Computed values

SrCo₂O₄ (Pmmn)
functional: r2SCAN+U
atomic volume: 11.5 Å³ per atom

La₅Au₃Al₁₇ (I4mm)
functional: DFT-r2SCAN
atomic volume: 21.0 Å³ per atom

Zn₃ZrS₅ (P3m1)
functional: r2SCAN+rVV10
atomic volume: 20.5 Å³ per atom

ScSeF (P63mc)
functional: DFT-HSE06
atomic volume: 17.8 Å³ per atom

Zr₄C₂S (R3̄m)
functional: DFT-r2SCAN
atomic volume: 16.4 Å³ per atom

V4O9 (Pnma)
functional: DFT-r2SCAN
atomic volume: 11.6 Å³ per atom
lab value: volume = 11.76 Å³/atom (diffraction)

K₂Te (potassium telluride) (P4/nmm)
functional: DFT-r2SCAN
atomic volume: 41.9 Å³ per atom
lab value: K2Te (Fm-3m): volume = 45.15 Å³/atom (diffraction)

Hf₃Si₂ (P4/mbm)
functional: SOGGA
atomic volume: 17.4 Å³ per atom

La₂CoGa₈ (P4/mmm)
functional: DFT-r2SCAN
atomic volume: 19.7 Å³ per atom

Zr₂Ag (I4/mmm)
functional: MACE-MPA-0 (a learned potential that was trained on PBE), at its own relaxed structure and not DFT's
atomic volume: 21.5 Å³ per atom
lab value: volume = 21.08 Å³/atom (diffraction)

TaW₈ (I4/mmm)
functional: DFT-r2SCAN
atomic volume: 16.1 Å³ per atom

CeRuBiO (P4/nmm)
functional: MS1
atomic volume: 20.0 Å³ per atom

BiB4N4 (P21/c)
functional: vdW-DF3-opt2
atomic volume: 12.1 Å³ per atom

NiTi2Te5 (P21/m)
functional: r2SCAN+rVV10
atomic volume: 25.8 Å³ per atom

CaCuSiO4·H2O (P21/c)
functional: r2SCAN+U
atomic volume: 10.5 Å³ per atom
lab value: volume = 10.56 Å³/atom (diffraction)

Sc₃Ru₂RhSn₃ (P6̄2m)
functional: DFT-r2SCAN
atomic volume: 18.6 Å³ per atom

Ca₅AgAl₂ (I4/mcm)
functional: DFT-r2SCAN
atomic volume: 30.8 Å³ per atom

NbCo₄Mo₅ (P4/mmm)
functional: DFT-r2SCAN
atomic volume: 14.1 Å³ per atom

CsInI₂ (C2/c)
functional: PET-OMat-S (machine-learned potential)
atomic volume: 54.7 Å³ per atom

CaIrF₆ (C2/m)
functional: r2SCAN+rVV10
atomic volume: 13.3 Å³ per atom

Ir2AgRu4 (Imm2)
functional: PET-OMAD-S (machine-learned potential)
atomic volume: 14.0 Å³ per atom

V₄Mn₃Fe (Im3̄m)
functional: DFT-r2SCAN
atomic volume: 13.3 Å³ per atom

HgGeS (Pmn21)
functional: DFT-r2SCAN
atomic volume: 25.4 Å³ per atom

tetragonal lanthanum vanadate (I4₁/amd), pressurized to 4.5 GPa
functional: DFT-PBEsol
atomic volume: 14.4 Å³ per atom
lab value: LaVO4 (P21/c) at ambient pressure: volume = 13.90 Å³/atom (293 K, diffraction)